| crystal | symmetry | system | functional | remark | result | lab value |
|---|---|---|---|---|---|---|
| tetragonal SnRhPtO6 | #102 | - | r2SCAN meta-GGA | - | V_zz(Rh) -9.62 ×10²¹ V/m²; quadrupole asymmetry parameter for rhodium 0.44; V_zz(Sn) 7.87 ×10²¹ V/m²; quadrupole asymmetry parameter for tin 0.37 | - |
| rhombohedral BiGdTe3 | #160 | - | r²SCAN+rVV10 | - | enthalpy of formation -0.93 eV per atom | - |
| orthorhombic BaThBr6 | Pmma | Ba-on-Th antisite | r²SCAN+rVV10 with HSE06 band edges | further charges may be stable | no. of unpaired electrons for defect charge -1 1; no. of unpaired electrons for defect charge -2 0.00 | - |
| YScPd6 | P4/mmm | - | r2SCAN meta-GGA | - | bare intraband plasma frequency ħω_p 4.54 eV; lowest bulk plasmon energy 9.09 eV; solar absorptivity of the opaque material 49 %; light transmittance τ_v of a 10 nm layer 14 %; hyperbolic window width 0.00 eV; ⟨ε_2^inter⟩ (800–2500 nm) 7.5 | - |
| tetragonal Nb4Ti | #87 | - | DFT (PBEsol) | - | theoretical bandgap 0.00 eV | - |
| α-NaFeO2 | R-3m | - | r²SCAN+U | - | average Na vibrational frequency ω_av 233 1/cm; average Fe vibrational frequency ω_av 242 1/cm; average O vibrational frequency ω_av 415 1/cm | - |
| Bi(0001) on a PbF2(111) (fluorite structure) substrate | - | - | r²SCAN+rVV10 | this method failed a lab check: a work of adhesion's change between two substrates | W_sep 0.270 J m⁻²; work of adhesion (limited to the metal's work of cohesion) 0.274 J m⁻²; contact angle θ 96.8 deg | - |
| diamond-cubic Ge | - | S–H defect pair (S_Ge–H_i) | HSE06 hybrid DFT | shallow levels aren't counted | charge state with the lowest formation energy at every E_F in the gap 1 e | - |
| cubic In2O3 | - | F–Zn defect pair (F_O–Zn_In) | PBE0 | - | trap level E_t − E_v (+/0) 0.87 eV | - |
| PbInPuBr6 | P-31c | - | r²SCAN+rVV10 | - | energy above the ground-state hull 50 meV per atom; crystal binding energy relative to isolated atoms 3.37 eV per atom; ρ_calc 5.16 g/cc; spin-orbit-corrected formation energy per atom -1.284 eV per atom | - |
| cubic AlCsO2 | #227 | at 300 kelvin | r2SCAN meta-GGA | - | median group velocity v_g of the heat carriers 4.5 km s⁻¹; median lifetime of heat-carrying phonons 0.69 ps | - |
| orthorhombic BiMgCa2Sb | #36 | - | r²SCAN and r²SCAN+rVV10 | - | refractive index for light polarized along the a axis 3.213; refractive index for light polarized along the b axis 3.241; index of refraction for c-polarized light 3.182 | - |
| monoclinic Mo3TlRb2F12 | #12 | - | r²SCAN+U | - | m_e*[010] 1.0 mₑ; effective electron mass in the a direction 1.1 mₑ | - |
| hexagonal NpHS | #187 | - | r2SCAN meta-GGA | - | electron band mass 0.33 mₑ | - |
| rhombohedral Sr2NCl | #166 | electrons | HSE06+SOC | - | S (300 K, doping 1e+18 cm⁻³) -524 μV/K; S (300 K, doping 1e+19 cm⁻³) -328 μV/K; S (300 K, doping 1e+20 cm⁻³) -148 μV/K; S (300 K, doping 1e+21 cm⁻³) -42 μV/K | - |
| orthorhombic Fe10ZrSi2 | #71 | - | r2SCAN meta-GGA | - | product of resistivity and electron mean free path along the least favourable axis 17.0 ×10⁻¹⁶ Ω m²; transport spin polarization P_t 49 % | - |
| monoclinic Ni3Cr3V | #8 | - | r2SCAN meta-GGA | the magnetic order is undecided | total magnetic moment per atom 0.07 μ_B/atom | - |
| monoclinic ZnSb2O6 | #12 | at 5 GPa | HSE06 hybrid DFT | - | theoretical bandgap 2.66 eV | ZnSb2O6 (P42/mnm): optical gap 3.38 eV (the weak onset of a forbidden direct transition, at an unstated temperature, from a Tauc plot, on a single crystal) |
| monoclinic Ge4STe3 | #8 | neutral missing Te atom (v_Te) (site 1 of 4), relative to the pure elements, supercell of 32 atoms | r²SCAN+rVV10 | - | defect formation energy 1.98 eV | - |
| orthorhombic MoZrGe | #62 | - | r2SCAN meta-GGA | - | elastic stiffness constant C11 295 GPa; elastic stiffness constant C12 151 GPa; elastic stiffness constant C13 98.0 GPa; elastic stiffness constant C22 240 GPa; elastic stiffness constant C23 120 GPa; elastic stiffness constant C33 341 GPa | - |
| monoclinic HfAu2Te3 | #12 | - | r²SCAN+SOC | The undoped crystal's own electrons and holes change the coefficient by 10 μV/K or more up to 10¹⁹ per cm³ at 600 K and up to 10²⁰ at 900 K, and the second set's often at heavier doping and lower temperature too. Those values, of which some even have their sign reversed, hang on the gap, and on giving electrons and holes the same relaxation time. r2SCAN usually makes a gap too narrow. HSE06 gives these bands a gap of 0.71 eV | σ/τ (undoped, best-conducting axis, 300 K) 0.0020 ×10¹⁸ per Ω m s; σ/τ (undoped, best-conducting axis, 600 K) 0.33 ×10¹⁸ per Ω m s; σ/τ (undoped, best-conducting axis, 900 K) 2.2 ×10¹⁸ per Ω m s; electrical conductivity divided by relaxation time (undoped, second-best conducting axis, 300 K) 0.0010 ×10¹⁸ per Ω m s; electrical conductivity divided by relaxation time (undoped, second-best conducting axis, 600 K) 0.18 ×10¹⁸ per Ω m s; electrical conductivity divided by relaxation time (undoped, second-best conducting axis, 900 K) 1.2 ×10¹⁸ per Ω m s | - |
| rhombohedral SrBa4Te5 | #166 | ε_[0001] = +2.4%, uniaxial | r2SCAN meta-GGA | - | lowest Γ-point phonon frequency excluding acoustic modes (imaginary reported as negative) 34.11 1/cm | - |
| YCu6Al5 | Fddd | - | r2SCAN meta-GGA | - | average Bader volume of Y 15.7 Å^3; average Bader volume of Cu 17.6 Å^3; average Bader volume of Al 9.9 Å^3 | - |
| tetragonal BiAu2Tb5 | #140 | - | r2SCAN meta-GGA | - | interband imaginary permittivity ε″ at 0.5 eV 53; interband imaginary permittivity ε″ at 0.75 eV 46; interband imaginary permittivity ε″ at 1 eV 36; interband imaginary permittivity ε″ at 1.25 eV 26; interband imaginary permittivity ε″ at 1.5 eV 20; interband imaginary permittivity ε″ at 2 eV 12 | - |